Calculated properties

Compound	Space group	observed	Theory	Remark	E_form [eV atom⁻¹]
BaNiS3	P63/mmc	-	PET-OMat-S (machine-learned potential)	-	-0.91
Li2SiF6	P321	formation enthalpy -2880 kJ/mol, or -3.317 eV/atom (298.15 K)	r²SCAN	-	-3.38
MgAl2S4	Cccm	-	r²SCAN	-	-1.24
TiV3In2C2	P3m1	-	HSE	-	-0.55
VIrPd2	Amm2	-	r²SCAN	-	-0.28
Hf3Zr2Al2Si2	P21/c	-	r²SCAN	-	-0.66
MgPt8In2	Immm	-	r²SCAN	-	-0.46
LuOsPd	P63/mmc	-	r²SCAN	-	-0.29
NbZnAl2	P4/mmm	-	r²SCAN	-	-0.34
rhombohedral SbI3	R-3	formation enthalpy -0.2601 eV/atom (298 K)	r²SCAN+rVV10	-	-0.37
CuAu14Si	Amm2	-	r²SCAN	-	0.04
CoAu5	Cmmm	-	GGA-PBEsol	not the ground state	0.15
Sr2LuNbO6	P21/c	-	HSE	-	-3.21
Ba3LuB9O18	P63/m	-	r²SCAN	-	-2.93
K2Li2SeS	Imma	-	DFT-LDA	-	-1.32
Er2BiSe	R-3m	-	r²SCAN	doubtful: the cells may be in different spin or electronic states, so their differences needn't come from the stated change	-1.70
La2Rh4AgSn3	P-4m2	-	r²SCAN	-	-0.69
Ca3Rh4Ge4	Immm	-	r²SCAN	-	-0.80
LuHBr2	P63/mmc	-	DFT-LDA	doubtful: it includes the strain energy of another functional's geometry	-1.77
BiF5	C2/c	-	r²SCAN+rVV10	-	-1.96
Mg2LaAg	F-43m	-	optPBE-vdW	-	-0.20
PtTeCl2	P21/m	-	r²SCAN+rVV10+SOC	-	-0.60
Zr5Sn3C	P63/mcm	-	r²SCAN	-	-0.77
Fe3Ni	Immm	-	r²SCAN	-	-0.04